{"formula": "TiRuRhAl", "sg": "P4mm", "xc": "PBEsol", "lowest optical phonon at the zone centre (negative if imaginary) [cm⁻¹]": 155.6, "mean linear thermal expansion coefficient at 300 K [10⁻⁶/K]": 7.278, "thermal expansion coefficient across the c axis at 300 K [10⁻⁶/K]": 7.016, "thermal expansion coefficient along the c axis at 300 K [10⁻⁶/K]": 7.801, "mean Grüneisen parameter at 300 K": 1.780, "heat capacity at constant pressure at 300 K [J/(mol K)]": 90.76}
{"formula": "NaInSnTe4", "sg": "I-4", "case": "element: In", "xc": "PBEsol, harmonic", "ratio of the lowest phonon gap's upper edge to its lower (1 if there is no gap) by PBEsol": 1.18, "zero-point energy by PBEsol [meV per atom]": 19.1, "vibrational entropy at 298 K by PBEsol [J/(mol K)]": 340.2, "harmonic heat capacity at 298 K by PBEsol [J/(mol K)]": 170.1, "mean frequency of In's vibrations by PBEsol [cm⁻¹]": 107, "root-mean-square displacement of In along one axis at 298 K by PBEsol [Å]": 0.195}
{"formula": "La2SnSe4", "sg": "I212121", "xc": "a learned potential, harmonic, at constant volume, on a structure that the potential relaxed and DFT didn't", "harmonic heat capacity at 298 K by a learned potential [J/(mol K)]": 170.1}
{"formula": "Sc2Cr3O12 (scandium chromate)", "sg": "P213", "xc": "r2SCAN, harmonic", "ratio of the lowest phonon gap's upper edge to its lower (1 if there is no gap) by r2SCAN": 1.04, "zero-point energy by r2SCAN [meV per atom]": 76.9, "vibrational entropy at 298 K by r2SCAN [J/(mol K)]": 350}
{"formula": "LiAgAl2S4", "sg": "Pc", "xc": "PET-MAD, harmonic (on a structure that the potential relaxed and DFT didn't)", "ratio of the lowest phonon gap's upper edge to its lower (1 if there is no gap) by a learned potential": 1.14, "zero-point energy by a learned potential [meV per atom]": 47.4, "vibrational entropy at 298 K by a learned potential [J/(mol K)]": 216.0, "harmonic heat capacity at 298 K by a learned potential [J/(mol K)]": 172.0}
{"formula": "LiF (lithium fluoride)", "sg": "Fm-3m", "xc": "PBE", "mean linear thermal expansion coefficient at 300 K [10⁻⁶/K]": 36.03, "mean Grüneisen parameter at 300 K": 1.787, "heat capacity at constant pressure at 300 K [J/(mol K)]": 43.70, "entropy at 298.15 K [J/(mol K)]": 37.94, "experiment": "linear thermal expansion coefficient = 37 10⁻⁶/K (273 to 373 K), Grüneisen parameter = 1.58 (283 K), heat capacity = 42 J/(mol K) (300 K), standard entropy = 8.6 cal/(mol K) (298 K)"}
{"formula": "NbRuSb", "sg": "F-43m", "xc": "r2SCAN+rVV10, harmonic, at constant volume", "harmonic heat capacity at 298 K by r2SCAN [J/(mol K)]": 69.6}
{"formula": "AlB2-type NbB2", "sg": "P6/mmm", "xc": "PBEsol", "lowest optical phonon at the zone centre (negative if imaginary) [cm⁻¹]": 434.4, "mean linear thermal expansion coefficient at 300 K [10⁻⁶/K]": 5.593, "thermal expansion coefficient across the c axis at 300 K [10⁻⁶/K]": 3.113, "thermal expansion coefficient along the c axis at 300 K [10⁻⁶/K]": 10.55, "mean Grüneisen parameter at 300 K": 1.698, "heat capacity at constant pressure at 300 K [J/(mol K)]": 49.50, "experiment": "linear thermal expansion coefficient = 8 10⁻⁶/K, linear thermal expansion coefficient = 5.51 10⁻⁶/K (polycrystal, in the basal plane, 298 to 1023 K, high-temperature X-ray diffraction), linear thermal expansion coefficient = 8.5 10⁻⁶/K (powder, along c, 300 K, high-temperature X-ray diffraction), heat capacity = 48 J/(mol K) (hexagonal)"}